Computed values

| Compound | Symmetry | System | experiment | Theory | Result |
|---|---|---|---|---|---|
| SrPbSeO6 | P312 | - | - | GGA-PBEsol | min. optical phonon freq. at Γ (imag. as negative) 77.60 cm⁻¹; average electronic part of the relative permittivity 4.197; isotropically averaged refractive index n(λ → ∞) 2.049; birefringence (n_e − n_o) -0.350 |
| cubic TiSrO3 | Pm-3m, cubic | (110) slab | TiSrO3 (cubic perovskite, Pm-3m): surface ionisation energy = 7.5 eV ((001) face, photoelectron spectroscopy) | r²SCAN+rVV10 | surface ionization potential (IP) 6.38 eV |
| AlIn3P4 | P-43m, cubic | - | - | r²SCAN | specific heat at constant volume at 298 K 0.356 J/g·K |
| Ca3Y3Bi2Se4 | P-3m1 | - | - | rev-vdW-DF2 | net magnetic moment μ 0.00 Bohr magnetons per atom |